{"formula": "CsCu2Cl3", "sg": "Cmcm, orthorhombic", "xc": "r²SCAN+rVV10", "ΔH_f [eV atom⁻¹]": -1.2}
{"formula": "CrB2", "sg": "R-3m", "xc": "r²SCAN", "largest local moment [Bohr magnetons]": 0.25, "magnetization [T]": 0.00, "absolute value of the spin polarization at E_F [%]": 0.0, "FM stabilisation energy against the most favourable competing order [meV per magnetic atom]": -1, "experiment": "CrB2 (hexagonal C32 (AlB2-type), P6/mmm): ordered moment = 0.5 μB (single crystal, for Cr, neutron scattering)"}
{"formula": "zincblende aluminium arsenide", "sg": "F-43m, cubic", "xc": "LDA", "mean atomic volume [A^3/atom]": 22, "experiment": "volume = 22.67 Å³/atom (diffraction)"}
{"formula": "AgAl3", "sg": "C2/m", "case": "(001) surface, 4.8 Å film", "xc": "GGA-PBEsol", "mean nearest-neighbour distance [Å]": 2.618, "extent of the slab's atomic coordinates along the surface normal [Å]": 2.569, "shortest interatomic contact [Å]": 2.580}
{"formula": "cubic gallium mononitride", "case": "P_{N}, 1 in 27", "xc": "PBE0@PBE", "calculated widest DOS gap near the Fermi level E_F [eV]": 3.132, "calculated gap between the highest occupied and lowest unoccupied levels [eV]": 3.132, "experiment": "undoped GaN (cubic, F-43m): band gap = 3.23 eV (300 K)"}
{"formula": "LaPtGeSi2", "sg": "I4mm, tetragonal", "xc": "r²SCAN", "ΔH_f [eV atom⁻¹]": -0.8}
{"formula": "TaVW2", "sg": "P4/mmm, tetragonal", "xc": "MACE-MPA-0 (machine-learned potential)", "elastic stiffness constant C44 [GPa]": 72.84, "isotropic Poisson ratio (VRH)": 0.356, "longitudinal wave velocity of the polycrystalline aggregate [km s⁻¹]": 5.091, "polycrystalline transverse sound velocity [km s⁻¹]": 2.405, "elastic Debye temperature θ_D [K]": 319.8}
{"formula": "Cu4SnSiO8", "sg": "P2/m, monoclinic", "xc": "LDA", "density of states within about 0.4 eV of the Fermi energy [states/eV per atom]": 0.554}